Computed values

## monoclinic C$_{16}$H$_{20}$O$_3$S (space group No. 9)
r2SCAN+rVV10 shifted to the HSE06 gap results
refractive index at 589 nm (along b): 1.69
refractive index at 589 nm (at 13° from a): 1.72
refractive index at 589 nm (at 19° from c): 2.03

## NiAs-type niobium(II) sulfide
r2SCAN results
net magnetic moment: 0.00 μB per atom

## PuOsB4 (space group Pbam)
r2SCAN results
states at the Fermi level: 0.30 per eV per atom

## orthorhombic Rb$_2$Cs$_5$OCl (space group No. 36)
r2SCAN+rVV10 results
field gradient Vzz (O): 2.10 ×10²¹ V/m²
field gradient's asymmetry (O): 0.74
quadrupole coupling size (O): 1.30 MHz
highest NQR line (O): 0.359 MHz
field gradient Vzz (Cl): -0.43 ×10²¹ V/m²
field gradient's asymmetry (Cl): 0.33

## orthorhombic SnMgCa (space group No. 62)
r2SCAN results
formation energy: -0.65 eV per atom

## (010) orthorhombic ordered AgTe$_{0.5}$S$_{1.5}$ surface (space group No. 36), outermost layer Ag$_2$S$_2$, subsurface S
r2SCAN+rVV10 results
outer atoms move out from slab middle (Ag): -0.97 Å
outer atoms move out from slab middle (S): 0.01 Å

## B11 ZrAg (space group P4/nmm)
r2SCAN results
permittivity at 633 nm (ε1): -4.5
permittivity at 633 nm (ε2): 27

## (10$\bar{2}$) monoclinic ReMoSi$_2$ surface (space group No. 4)
r2SCAN results
surface energy: 2.47 J/m²

## tetragonal ZnCu$_2$Pd (space group No. 119)
r2SCAN results
colour CIELAB (L*): 84
colour CIELAB (a*): 2
colour CIELAB (b*): 6
colour CIELAB (C*): 7

## a-Y$_2$O$_3$, substitutional Pd on the Y site (Pd$_{Y}$), mean over sites
HSE06 results
remark: this method missed its lab check; a learned potential made the glass; often inside a band
vertical level above valence band (charge -2 to -3): 5.33 eV
vertical level below conduction band (charge -2 to -3): -0.13 eV

## tetragonal Zn$_2$SrGe$_2$ (space group No. 139)
r2SCAN results
formation energy: -0.42 eV per atom

## monoclinic ordered BeSnAs$_{1.5}$P$_{0.5}$ (space group No. 5)
r2SCAN results
largest longitudinal e: 0.10 C/m²
largest longitudinal d: 0.8 pC/N
largest shear d: 1.3 pC/N
size of hydrostatic d: 0.5 pC/N
largest longitudinal g: 6.9 mV m/N
largest thickness coupling k2: 0.1 %

## CoPt (space group P-3m1)
EAM (force field) results
volume: 13.0 Å³ per atom
measured: CoPt (P4/mmm): volume = 13.34 Å³/atom (diffraction)

## monoclinic ZrGa$_2$AgO$_6$ (space group No. 13)
r2SCAN results
net magnetic moment: 0.00 μB per atom

## trigonal Ir$_2$CaP$_2$ (space group No. 154), at 600 K
r2SCAN results
cubic forces at classical thermal displacements percent of harmonic: 23
four phonon percent of heat carrying phonons scattering: 6
tunnelling percent of conductivity: 8

## SrPdO3 (space group P63mc)
PBEsol results
static dielectric constant: 15.6

## ErSi/Si (110) interface, with segregated Ga
r2SCAN results
interface energy: 0.95 J/m²

## MgZnS2 (space group Cmmm)
HSE06 results
calculated least direct gap: 3.76 eV
density: 2.85 g/cm³
energy above competing phases: 51 meV/atom

## tetragonal InAu$_2$Hf$_2$ (space group No. 136)
r2SCAN results
colour CIELAB (L*): 79
colour CIELAB (a*): 0.00
colour CIELAB (b*): 3
colour CIELAB (C*): 3

## trigonal lithium indium ditelluride (LiInTe$_2$) (space group No. 164), at 6 GPa
LDA results
volume: 22.5 Å³ per atom

## orthorhombic Ag$_2$SrGeS$_4$ (space group No. 31), -1.5% biaxial strain in the (100) plane
SCAN+rVV10 results
calculated smallest direct gap: 1.913 eV

## scheelite-type lithium scandium tetrafluoride, at 300 K
r2SCAN results
lattice thermal conductivity within one 100 nm grain (a): 4.2 W/(m K)
lattice thermal conductivity within one 100 nm grain (b): 4.2 W/(m K)
lattice thermal conductivity within one 100 nm grain (c): 4.6 W/(m K)

## In$_{0.1875}$Al$_{0.4375}$Ga$_{0.375}$As$_{0.375}$Sb$_{0.625}$–GaSb heterointerface on GaSb(110)
HSE06 + spin-orbit coupling results
hole barrier from the first layer into the second: -0.360 eV
calculated first layer's gap: 0.878 eV
calculated second layer's gap: 0.593 eV

## Ni2CuGa2 (space group P4/mbm)
r2SCAN results
mean Bader charge (Ni): -0.30 e
mean Bader charge (Cu): 0.09 e
mean Bader charge (Ga): 0.26 e